Computed values

formula, space group, case, observed, method, remark, result
tetragonal HfNi2Rh, #123, (111)-oriented surface, -, the study of adsorption in HSE06 (starting from r2SCAN's structures), -, HSE06-calculated oxygen adsorption energy ΔE_O -0.76 eV; HSE06-calculated nitrogen adsorption energy ΔE_N 0.31 eV; ΔΔE_ads(N − O) from HSE06 hybrid DFT 1.068 eV
ScMnP, Pnma, -, -, r2SCAN meta-GGA, -, volume per atom 15 Å3/atom
Ag2ZnSiTe4, I-4, (101) surface, -, r2SCAN+rVV10, -, specific surface energy 0.4 J/m^2
TlAgS, Pnma, -, -, r2SCAN meta-GGA, -, average phonon frequency of the Tl atoms 42 cm⁻¹; average phonon frequency of the Ag atoms 73 cm⁻¹; average phonon frequency of the S atoms 188 cm⁻¹
Sr2Re6S11, R-3c, -, -, r2SCAN meta-GGA, -, vibrational contribution to the free energy at 50 K 43 meV per atom; vibrational contribution to the free energy at 100 K 40 meV per atom; vibrational contribution to the free energy at 200 K 26 meV per atom; vibrational contribution to the free energy at 298 K 2 meV per atom; vibrational contribution to the free energy at 600 K -111 meV per atom; vibrational contribution to the free energy at 1000 K -320 meV per atom
SrNb4O6, P4/mmm, -, -, r2SCAN meta-GGA, -, T_c (μ* = 0.10) 0.47 K; T_c (μ* = 0.16) 0.00 K
orthorhombic Cs2Cd3Te4, #72, -, -, r2SCAN meta-GGA, -, incompressibility 17 GPa
monoclinic Cl, #12, -, -, QSGW, -, computed lowest direct bandgap 6.215 eV
Ir3Si4, Pnma, -, -, r2SCAN meta-GGA, -, mean formation energy of a set of vacancies 1.42 eV
YBiO3, R-3, -, "YBiO3 (defective fluorite-type cubic, Fm-3m): smallest direct gap = 3.6 eV (film, spectroscopic ellipsometry and optical transmission)", r2SCAN meta-GGA, -, "E_g (r2SCAN, no SOC) 3.14 eV"
orthorhombic CdVO3, #62, -, -, r2SCAN+U, -, band-gap shift per unit pressure -13.0 meV/GPa; computed dE_g/d ln V 1.15 eV; computed volume deformation potential of the minimum direct band gap -0.29 eV; d(log moment)/d(log volume) 0.14; bulk modulus 88.8 GPa
SnB2O3F2, P31m, -, -, HSE06+BSE, -, lowest direct exciton binding energy 0.862 eV; lowest optically allowed excitonic transition energy 5.151 eV; n(589 nm) with excitonic effects 1.948
monoclinic Pa2MgSb2N2, #12, -, -, r2SCAN meta-GGA, -, electron effective mass along the b axis 1.1 m0; electron mass 25° off the [101] direction 2.7 m0; electron mass 4° off the [10−1] direction 11 m0
B19 TiPd, Pmma, -, -, r2SCANh, in its own antiferromagnetic order, magnetic moment per atom 0.0 μB/atom
chalcopyrite AgGaS2, I-42d, "Pt substituting for Ag, 1 in 8", -, DFT-LDA, "doubtful: the moment doesn't fit the electron count, so bands are partly filled on this k-mesh", net spin magnetisation per cell 0.782 Bohr magnetons; largest local magnetic moment (spin contribution) 0.353 Bohr magnetons
tetragonal Zr6MnCu, #139, -, -, r2SCAN meta-GGA, -, shear modulus μ 38.4 GPa; Young modulus 101 GPa; ν 0.32; density ρ 6.74 g/cm^3; bulk modulus 95.3 GPa; universal elastic anisotropy (A_U) 0.68